First-principles data

1. ScAu3Al (C2/m, monoclinic): DFT (r2SCAN) bare conduction-electron plasma energy E_p 4.49 eV, minimum Drude plasma frequency over polarization directions 2.87 eV, lowest bulk plasmon energy 11.79 eV, −ε_1/ε_2 at 633 nm 0.08, absorptance averaged over the solar spectrum in the opaque limit 40 %, T_vis of a 10 nm film 21 %
2. ThSb (Pm-3m, cubic): r2SCAN+rVV10 bare conduction-electron plasma energy E_p 3.63 eV, lowest bulk plasmon energy 8.47 eV, absorptance averaged over the solar spectrum in the opaque limit 51 %, T_vis of a 10 nm film 19 %, mean ε2 over 800–2500 nm (interband only, no Drude term) 16
3. HoCo2B2 (I4/mmm): DFT (r2SCAN) bare conduction-electron plasma energy E_p 4.48 eV, minimum Drude plasma frequency over polarization directions 4.00 eV, lowest bulk plasmon energy 14.77 eV, absorptance averaged over the solar spectrum in the opaque limit 47 %, T_vis of a 10 nm film 31 %, hyperbolic window width 0.00 eV
4. Cs2AgAuCl6 (Fm-3m, cubic): r2SCAN+rVV10 bare conduction-electron plasma energy E_p 2.92 eV, lowest bulk plasmon energy 2.08 eV, spectral width of the transmission window above the plasmon 0.00 eV, −ε_1/ε_2 at 633 nm 0.15, absorptance averaged over the solar spectrum in the opaque limit 59 %, T_vis of a 10 nm film 88 %
5. CaRhSi (P2_1/c, monoclinic): DFT (r2SCAN) bare conduction-electron plasma energy E_p 2.53 eV, minimum Drude plasma frequency over polarization directions 1.79 eV, lowest bulk plasmon energy 14.55 eV, −ε_1/ε_2 at 633 nm 0.04, absorptance averaged over the solar spectrum in the opaque limit 47 %, T_vis of a 10 nm film 32 %
6. YNi2Zn2 (I4/mmm, tetragonal): DFT (r2SCAN) bare conduction-electron plasma energy E_p 4.40 eV, minimum Drude plasma frequency over polarization directions 2.85 eV, lowest bulk plasmon energy 13.30 eV, −ε_1/ε_2 at 633 nm 0.57, absorptance averaged over the solar spectrum in the opaque limit 33 %, T_vis of a 10 nm film 30 %
7. ScZrW4 (F-43m, cubic): DFT (r2SCAN) bare conduction-electron plasma energy E_p 4.08 eV, lowest bulk plasmon energy 9.64 eV, absorptance averaged over the solar spectrum in the opaque limit 38 %, T_vis of a 10 nm film 12 %, mean ε2 over 800–2500 nm (interband only, no Drude term) 46
8. body-centered cubic Li: DFT (r2SCAN) bare conduction-electron plasma energy E_p 6.96 eV, lowest bulk plasmon energy 7.29 eV, −ε_1/ε_2 at 633 nm 17, absorptance averaged over the solar spectrum in the opaque limit 3 %, T_vis of a 10 nm film 75 %, mean ε2 over 800–2500 nm (interband only, no Drude term) 0.00 [expt.: plasma energy 6.4 eV (by fitting optical data)]